When Pd<sub>2</sub>ClF<sub>3</sub> (space group Pmn2<sub>1</sub>) is calculated with DFT (r2SCAN), the ΔE<sub>f</sub> is -1.2 eV atom⁻¹.
When Al<sub>3</sub>PAs<sub>2</sub> (space group P3m1) (-2% biaxial strain in the (10-10) plane) is calculated with WC, the hole effective mass (harmonic mean over directions) is 0.286 m_e.
We ran DFT-PBEsol on TiMoN (space group I41md) and found that its electronic DOS in a window of about ±0.2 eV centered on the Fermi energy is 0.827 states/eV per atom, its G<sub>VRH</sub> is 87.32 GPa, its Young's modulus (Voigt–Reuss–Hill average) is 227.2 GPa, its elastic stiffness constant C<sub>11</sub> is 444.1 GPa, its elastic stiffness constant C<sub>12</sub> is 217.9 GPa and its elastic stiffness constant C<sub>13</sub> is 132.1 GPa.
When rubidium rhenium fluoride (RbReF<sub>5</sub>) (space group P4/mmm) is calculated with r2SCAN+rVV10, the magnetization M is 0.0 μ_B/atom.
We ran r2SCAN with spin-orbit coupling on lead hafnium oxide (space group Amm2) and found that its r2SCAN Rashba coefficient α<sub>R</sub> at the valence band maximum is 0.16 eV Å and its valley splitting Δ<sub>v</sub> of the valence band edge at the r²SCAN level is 0.000 meV.
When Li2Fe3Ni9SiP6 (space group P-6) (double counting: fixed, kelvin: 600) is calculated with PBEsol+DMFT at 600 K with a fixed double counting, paramagnetic, the DMFT spectral gap in the paramagnetic state is 0.0 eV, the DMFT mass enhancement 1/Z is 2.2, the γ<sub>DMFT</sub> per f.u. is 92.4 mJ/(mol K²), the largest PM-state long-lived site magnetic moment along one axis calculated with DMFT is 1.1 μ_B and the largest unscreened (instantaneous) local moment along one axis within DMFT is 2.02 μ_B.
We ran r2SCAN+rVV10 on corundum-type Mg4Ta2O9 (space group P-3c1) and found that its magnetization M is 0.0 μ_B/atom.
We ran r2SCAN+rVV10 on tetragonal Br3K2Rb (space group I4/mmm, tetragonal) and found that its modulus of rigidity is 8 GPa and its elastic modulus is 22 GPa.
We ran HSE06 with spin-orbit coupling on sodium lanthanum bismuth sulfide (Na<sub>2</sub>LaBiS<sub>4</sub>) (space group I-4m2) and found that its HSE06 direct–fundamental gap difference including SOC is 0.02 eV and its decrease in the HSE06 bandgap on including SOC is 1.05 eV.
We ran DFT-PBEsol on B3 aluminium phosphide (remark: without LO-TO splitting) and found that its highest optical phonon frequency at Γ is 436 cm-1. Experimentally, it has a zone-centre TO phonon of 54.6 meV (300 K).
We ran DFT-PBE on C (space group Fd-3m) (at 3 GPa) and found that its incompressibility is 444 GPa. Experimentally, C (diamond, Fd-3m) at ambient pressure has a bulk modulus of 440 GPa.
We ran HSE (33% exact exchange) defect calculations on 10^17 cm⁻³ Be-doped GaP from growth at 900 °C and anion share 0 and found that its acceptor ionization energy is 0.0392 eV.
We ran HSE06@PBE on the neutral oxygen vacancy (V<sub>O</sub>) in spinel MgRh<sub>2</sub>O<sub>4</sub> (28-atom cell) and found that its theoretical maximum gap around the Fermi energy is 2.387 eV and its theoretical HOMO-LUMO gap is 2.387 eV.
We ran DFT-PBEsol on cadmium zinc sulfide (CdZn<sub>2</sub>S<sub>3</sub>) (space group I-4m2) and found that its electron effective mass m* is 0.15 m_e.
We ran rev-vdW-DF2 on BFO (space group P4mm) (-1.6% biaxial strain in the (001) plane) and found that its V/N is 13 Å^3/atom. Experiment gives unstrained BiFeO3 (R3c) a volume of 12.48 Å³/atom (diffraction).
We ran DFT-PBEsol on phase III nitrate of potash (at 8 GPa) and found that its min. optical phonon freq. at Γ (imag. as negative) is 173.3 cm-1, its average κ<sub>L</sub> at 300 K is 2.388 W/(m·K), its phonon thermal conductivity perpendicular to the c-axis at 300 K is 2.734 W/(m·K) and its average lattice thermal conductivity of the isotopically pure crystal at 300 K is 2.389 W/(m·K). Experimentally, KNO3 (Pnma) at ambient pressure has a thermal conductivity of 2.1 W/(m K) (polycrystal, 273 K, pressed at 8000 atm) and a thermal conductivity of 2.1 W/(m K) (273 K, sample pressed at 8000 atm).
When thorium telluride (Th<sub>2</sub>Te<sub>5</sub>) (space group I4/mmm) is calculated with r2SCAN+rVV10, for the best-conducting or the mean polarisation, the E<sub>pl</sub> of the lowest plasmon mode (best-conducting or average polarization) is 1.48 eV.
When YCBr (space group C2/m) is calculated with r2SCAN+D4, the sliding energy barrier is 0.66 meV/Å² and the interlayer sliding barrier (at the harder gap if there are two) is 0.66 meV/Å².
When potassium neptunium selenide (KNp<sub>2</sub>Se<sub>6</sub>) (space group Immm) is calculated with r2SCAN+rVV10, the maximum local magnetic moment is 3.43 μ_B and the magnitude of the spin polarisation P at the Fermi energy is 100 %.
When tantalum molybdenum carbide (TaMoC<sub>2</sub>) (space group P-3m1) is calculated with PET-OMAD-S (machine-learned potential), the ΔE<sub>f</sub> is -0.2 eV atom⁻¹.
We ran DFT (r2SCAN) on nickel indium germanide (Ni<sub>5</sub>InGe) (space group P4/mmm) and found that its ΔE<sub>f</sub> is -0.1 eV atom⁻¹.
When cesium zirconium tin telluride (Cs<sub>2</sub>ZrSnTe<sub>4</sub>) (space group P2/m) is calculated with r2SCAN+rVV10, the ΔE<sub>f</sub> is -1.0 eV atom⁻¹.
We ran DFT (r2SCAN) on lithium manganese nickel silicide (LiMnNiSi) (space group P4/nmm) and found that its magnetization M is 1.0 μ_B/atom.
We ran r2SCAN+rVV10 on CaMgSi (space group F-43m) and found that its V/N is 25 Å^3/atom. As measured, CaMgSi (Pnma) has a volume of 22.93 Å³/atom (296 K, diffraction).
When suredaite (PbSnS<sub>3</sub>) is calculated with r2SCAN+rVV10, the incompressibility is 36 GPa.
We ran DFT (r2SCAN) on titanium telluride (Ti<sub>3</sub>Te) (space group Pm-3n) and found that its mass density is 6.45 g/cm^3, its energy relative to competing phases is 58 meV atom⁻¹, its E<sub>coh</sub> per atom is 4.45 eV atom⁻¹ and its total DOS at the Fermi energy is 1.20 per eV per atom.
When SiC (space group P3m1) is calculated with DFT-PBE, the electron effective mass m* is 0.35 m_e. In experiments on SiC (α, wurtzite, P63mc), the electron mass is 0.6 m_e.
When Li2BaSi (space group Pmmn) is calculated with hybrid DFT (HSE06), the mass density is 3.04 g/cm^3 and the energy relative to competing phases is -30 meV atom⁻¹. As measured, it has a density of 2.99 g/cm³ (X-ray density).
When ordered GaP<sub>0.4</sub>As<sub>0.6</sub> (space group I-4m2) (-2.4% biaxial strain in the (001) plane, other dimensions held) is calculated with DFT (LDA), the mean NN distance is 2.342 angstrom, the minimum first-shell coordination distance d<sub>min</sub> of P is 2.319 angstrom and the d<sub>max</sub> from P to its first coordination shell is 2.319 angstrom.
We ran r2SCAN, for the best-conducting or the mean polarisation on SrIn intermetallic (space group Pm-3m) and found that its E<sub>pl</sub> of the lowest plasmon mode (best-conducting or average polarization) is 10.00 eV.
We ran DFT (r2SCAN) on lanthanum yttrium oxide (LaY<sub>3</sub>O<sub>6</sub>) (space group R-3m) and found that its mass density is 5.41 g/cm^3 and its E<sub>coh</sub> per atom is 6.72 eV atom⁻¹.
When SrZnSbF (space group P4/nmm) is calculated with DFT-PBEsol, the V/N is 21 Å^3/atom.